Simulation summary

Within PBEsol+DMFT, MgPtRhSc in F-43m, cubic is found to have an electronic specific heat coefficient Cel/T of 5.468 mJ/(mol K²).

Within PBEsol+DMFT, N4Ti3V2(001) in C2/m, monoclinic (6.2 Å film) is found to have an electronic specific heat coefficient Cel/T of 37.755 mJ/(mol K²).

Fe3B in I-42m (-3.6% biaxial strain in the (100) plane, other dimensions held) was studied in PBEsol+DMFT, where its electronic specific heat coefficient Cel/T equals 32.560 mJ/(mol K²).

GeTiV in P4/nmm, tetragonal was studied in PBEsol+DMFT, where its electronic specific heat coefficient Cel/T equals 5.718 mJ/(mol K²).

Ni5PPt6 in Immm, orthorhombic was studied in PBEsol+DMFT, where its electronic specific heat coefficient Cel/T equals 99.70 mJ/(mol K²).

A (10-10)-oriented slab of Fe2Ge (about 11 Å thick, with Co for the outermost Fe) was studied in PBEsol+DMFT, where its electronic specific heat coefficient Cel/T equals 73.59 mJ/(mol K²).

Au3Nb in P63/mmc, hexagonal was studied in PBEsol+DMFT, where its electronic specific heat coefficient Cel/T equals 12.080 mJ/(mol K²).

Within PBEsol+DMFT, TiCu2Zn in P4/mmm is found to have an electronic specific heat coefficient Cel/T of 9.608 mJ/(mol K²).

Within PBEsol+DMFT, MoOBr2 (molybdenum oxydibromide) in C2/m, monoclinic (at 4 GPa) is found to have an electronic specific heat coefficient Cel/T of 4.788 mJ/(mol K²).

AuNbTiZr in Cmm2, orthorhombic was studied in PBEsol+DMFT, where its electronic specific heat coefficient Cel/T equals 11.652 mJ/(mol K²).

Within PBEsol+DMFT, Ta10Nb3 in P-1 is found to have an electronic specific heat coefficient Cel/T of 44.63 mJ/(mol K²).

VGe2 (vanadium digermanide) in P6222, hexagonal (-2% biaxial strain in the (0001) plane) was studied in PBEsol+DMFT, where its electronic specific heat coefficient Cel/T equals 8.253 mJ/(mol K²).

Nb2Si in I4/mcm, tetragonal was studied in PBEsol+DMFT, where its electronic specific heat coefficient Cel/T equals 4.887 mJ/(mol K²).

α-IrV was studied in PBEsol+DMFT, where its electronic specific heat coefficient Cel/T equals 4.780 mJ/(mol K²).

NiAgCuAl5 in P3m1 was studied in PBEsol+DMFT, where its electronic specific heat coefficient Cel/T equals 5.536 mJ/(mol K²).

VZn2 in P6/mmm, hexagonal (on the lattice of VCu2) was studied in PBEsol+DMFT, where its electronic specific heat coefficient Cel/T equals 24.264 mJ/(mol K²).

V2AlC (vanadium aluminum carbide) in R-3m, rhombohedral was studied in PBEsol+DMFT, where its electronic specific heat coefficient Cel/T equals 10.384 mJ/(mol K²). In the lab, V2AlC (MAX phase, P63/mmc) shows a Sommerfeld coefficient of 9.08 mJ/(mol K²) (low-temperature heat capacity).

AlCa2Rh in R3m, rhombohedral was studied in PBEsol+DMFT, where its electronic specific heat coefficient Cel/T equals 6.512 mJ/(mol K²).

ordered Zr0.5Ti0.5Se1.5Te0.5 in Cm, monoclinic was studied in PBEsol+DMFT, where its electronic specific heat coefficient Cel/T equals 1.203 mJ/(mol K²).

Within PBEsol+DMFT, C54 titanium disilicide (TiSi2) (-1% biaxial strain in the (010) plane) is found to have an electronic specific heat coefficient Cel/T of 2.877 mJ/(mol K²). As measured, TiSi2 (Fddd) has a Sommerfeld coefficient of 3.36 mJ/(mol K²) (from 1.6 to 22 K, from the heat capacity, on a single crystal).

CrRh3 in Pm-3m, cubic was studied in PBEsol+DMFT, where its electronic specific heat coefficient Cel/T equals 30.316 mJ/(mol K²).

Hf2PdPt in Cmmm, orthorhombic was studied in PBEsol+DMFT, where its electronic specific heat coefficient Cel/T equals 7.988 mJ/(mol K²).

ordered WVS2.5Te1.5 in Pm, monoclinic was studied in PBEsol+DMFT, where its electronic specific heat coefficient Cel/T equals 10.254 mJ/(mol K²).

Al4Co5Ge in P4/mmm, tetragonal (+1% uniaxial strain along [001], other dimensions held) was studied in PBEsol+DMFT, where its electronic specific heat coefficient Cel/T equals 27.28 mJ/(mol K²).